First-principles data

* tetragonal bismuth oxysulfide (Bi₂O₂S) [I4/mmm]: r²SCAN calculated aV (lowest direct gap) -0.19 eV, bulk modulus (K) 90.8 GPa
* monoclinic Ga₃AsTe₂Se [Cm]: r2SCAN+rVV10 calculated aV (lowest direct gap) -5.10 eV, bulk modulus (K) 41.7 GPa
* Mn3Cr(PO4)4 [Pm]: r2SCAN+U calculated aV (lowest direct gap) 0.58 eV, d ln M/d ln V 0.13, bulk modulus (K) 63.6 GPa
* rhombohedral AgRuO₃ [R-3c]: r²SCAN calculated aV (lowest direct gap) 1.65 eV, d ln M/d ln V 0.28, bulk modulus (K) 106 GPa
* AlSeBr7 [Pc]: r2SCAN+rVV10 calculated aV (lowest direct gap) -0.18 eV, bulk modulus (K) 11.3 GPa
* monoclinic Cu(O₂)F₂ [C2/m]: r2SCAN+rVV10 calculated aV (lowest direct gap) 1.80 eV, d ln M/d ln V 0.09, bulk modulus (K) 14.8 GPa
* rhombohedral RbZr₂(AsO₄)₃ [R-3c]: r²SCAN calculated aV (lowest direct gap) -4.60 eV, bulk modulus (K) 100 GPa
* AgAl11O17 [Ama2]: r²SCAN calculated aV (lowest direct gap) -5.41 eV, bulk modulus (K) 161 GPa
* rhombohedral MgScAlO₄ [R3m]: r²SCAN calculated aV (lowest direct gap) -6.65 eV, bulk modulus (K) 180 GPa; vs measured: MgScAlO4 (rhombohedral YbFe2O4-type layered, R-3m): bulk modulus = 143 GPa (300 K, high-pressure synchrotron powder XRD)